DFT results

Q: What does optB88-vdW give for Ti$_{4}$AgInN$_{2}$ in P$\bar{6}$m2?
A: The computed band gap is 0.00 eV.

Task: estimate the DD-RSH-CAM result for interstitial H in CuNbO3 in P21/c.
Answer: (+1/0) level relative to the valence band maximum 2.37 eV and (+1/0) level's depth below the conduction band minimum 0.00 eV

Task: estimate the r2SCAN with HSE06 band edges result for Er on Sn's site in chalcopyrite BeSnAs2 (in the growth that favours it most).
Answer: defect formation energy at mid-gap 1.76 eV

Task: estimate the HSE06 result for AgGeNbO$_{5}$ in C2/c.
Answer: computed band gap 3.28 eV

Q: What does HSE06 give for interstitial O in BaLa2PtO5 in P4/mbm (remark: further charges may be stable)?
A: The (0/-1) level relative to the valence band maximum is 1.22 eV, the (0/-1) level's depth below the conduction band minimum is 2.45 eV, the (-1/-2) level relative to the valence band maximum is 2.27 eV and the (-1/-2) level's depth below the conduction band minimum is 1.40 eV.

Q: What does r²SCAN give for the (001) surface of La2(HPO3)3·H2O in C2/c (ending in H over O, from the bulk band edges)?
A: The conduction band minimum below the vacuum level is 2.01 eV.

Task: estimate the M08-HX result for SbGa3S4Te2 in Cm.
Answer: computed direct band gap 3.640 eV

Q: What does r²SCAN give for SrAg$_{2}$Zn$_{4}$ in I4/mmm?
A: The volume-normalised absorption cross-section of a small spherical particle in water over 400–700 nm is 15 μm²/μm³ and the volume-normalised absorption cross-section of a small spherical particle in water over 700–1350 nm is 5.1 μm²/μm³.

Task: estimate the r²SCAN result for SrPdSnGe2 in I4mm.
Answer: product of resistivity and electron mean free path along the least favourable axis 20.3 ×10⁻¹⁶ Ω m²

Q: What does vdW-DF2 give for RbKNaP in P63mc (remark: doubtful: the gap is so narrow that the bands may be inverted)?
A: The harmonic mean of the directional hole effective masses is 1.005 m_e.

Task: estimate the r²SCAN result for CuSc$_{5}$S$_{4}$ in C2/m.
Answer: product of resistivity and electron mean free path along the least favourable axis 32.8 ×10⁻¹⁶ Ω m²

Q: What does r²SCAN give for Cd$_{2}$MnSnO$_{6}$ in R3?
A: The shear modulus is 53 GPa and the Young's modulus is 142 GPa.

Task: estimate the r2SCAN+rVV10 result for amorphous silicon aluminum germanium oxide (Si$_{0.73}$Al$_{0.17}$Ge$_{0.1}$O$_{1.915}$) (remark: a learned potential made the glass; the cells have voids).
Answer: ⟨Z*⟩ of Al 2.64 e, ⟨Z*⟩ of Ge 3.10 e, ⟨Z*⟩ of O -1.62 e and ⟨Z*⟩ of Si 3.21 e

Q: What does r²SCAN give for Fe$_{5}$(PO$_{4}$)$_{4}$(02$\bar{1}$) in P$\bar{1}$?
A: The surface energy per unit area is 0.65 J/m².

Task: estimate the r2SCAN+rVV10 result for RbCaInCl$_{4}$ in I4mm.
Answer: electron effective mass in the ab plane 0.64 m_e

Q: What does r²SCAN give for WNiGa in Cmmm (with the lattice vectors of WNiAl)?
A: The electronic DOS in a window of about ±0.2 eV centered on the Fermi energy is 0.526 states/eV per atom.

Q: What does r2SCAN+rVV10 give for Al(100) deposited on K$_{2}$PtS$_{2}$(011), coincidence cell 2?
A: The closest atomic contact across the interface is 2.65 Å and the interface dipole Δ is 2.14 eV.

Task: estimate the r²SCAN result for AgAsTeO$_{6}$ in P$\bar{3}$1c.
Answer: κ$_{L}$ along the highest-κ direction at 300 K (r2SCAN, BTE) 5.81 W/(m·K)

Task: estimate the r2SCAN+SOC result for IrNiSi in F$\bar{4}$3m.
Answer: electronic DOS in a window of about ±0.4 eV centered on the Fermi energy 0.406 states/eV per atom

Task: estimate the r²SCAN result for Si(111) contacted by Er$_{3}$Si$_{5}$, with segregated Ge.
Answer: interface energy 0.33 J/m²

Task: estimate the HSE06+SOC result for n-type carriers in Sr$_{2}$SnSe$_{3}$ in Immm.
Answer: max. power factor/τ (T = 300 K) 22 ×10¹⁰ W/(m K² s), max. power factor/τ (T = 600 K) 60 ×10¹⁰ W/(m K² s) and max. power factor/τ (T = 900 K) 96 ×10¹⁰ W/(m K² s)

Q: What does r2SCAN+rVV10 give for Ba$_{4}$As$_{2}$S in I$\bar{4}$2d (calculated at 300 K)?
A: The phonon thermal conductivity (κ$_{ph}$) is 1.1 W/(m·K), the phonon thermal conductivity of the isotopically pure crystal is 1.1 W/(m·K), the lattice thermal conductivity at a grain size of 100 nm is 0.84 W/(m·K), the lattice thermal diffusivity is 0.88 mm²/s, the C$_{V}$/V is 1.20 MJ/(m³ K) and the anharmonic phonon line width in % of frequency (heat-capacity-weighted average) is 2.7.

Q: What does B3LYP give for Sn$_{4}$As$_{3}$ in R$\bar{3}$m?
A: The formation energy from the elements is 0.07 eV atom⁻¹.

Q: What does r²SCAN give for HfCrIr2 in P4/mmm?
A: The colour parameter L* is 77, the a* value is 3, the b* (CIELAB color) is 2 and the C* value in CIELAB color space is 4.

Task: estimate the r²SCAN result for the (20-23) surface of hcp Gd in P63/mmc.
Answer: electron work function 3.21 eV
Measurements on Gd (P63/mmc) find a work function of 3.1 eV.

Task: estimate the r²SCAN result for Ba$_{6}$RhAgAu$_{2}$ in R3.
Answer: density of states at the Fermi energy including spin-orbit interaction 0.55 per eV per atom

Task: estimate the r²SCAN result for Au$_{2}$GaSb in R3m.
Answer: elastic stiffness constant C$_{11}$ 101 GPa, elastic stiffness constant C$_{12}$ 78.6 GPa, elastic stiffness constant C$_{13}$ 79.9 GPa, elastic stiffness constant C$_{33}$ 131 GPa, elastic stiffness constant C$_{44}$ 24.2 GPa and elastic stiffness constant C$_{14}$ -5.3 GPa

Q: What does r2SCAN+rVV10 give for Pd(111) deposited on CaZn$_{2}$P$_{2}$(0001) (remark: this method failed a lab check: work of separation)?
A: The separation work is 2.19 J/m².

Task: estimate the r²SCAN result for Ta$_{3}$Fe in Pm$\bar{3}$n.
Answer: imaginary part of the interband dielectric function at 3 eV 16 and imaginary part of the interband dielectric function at 5 eV 8.6

Q: What does r2SCAN+rVV10 give for PbBrCl in Pnma?
A: The single-axis rms displacement u$_{rms}$ (Pb, 0 K) is 0.044 Å, the single-axis rms displacement u$_{rms}$ (Br, 0 K) is 0.052 Å and the single-axis rms displacement u$_{rms}$ (Cl, 0 K) is 0.059 Å.

Task: estimate the r2SCAN shifted to the HSE06 gap result for monoclinic Li$_{6}$PS$_{5}$I.
Answer: long-wavelength refractive index 1.98, electronic dielectric constant 3.94, RI at 589 nm 2.04, birefringence Δn at long wavelengths 0.013, birefringence Δn at 589 nm 0.015 and Abbe value 25

Task: estimate the r²SCAN result for MgHf$_{2}$Nb in P4/mmm.
Answer: density of states at the Fermi energy including spin-orbit interaction 1.07 per eV per atom and cohesive energy including spin-orbit coupling 4.94 eV atom⁻¹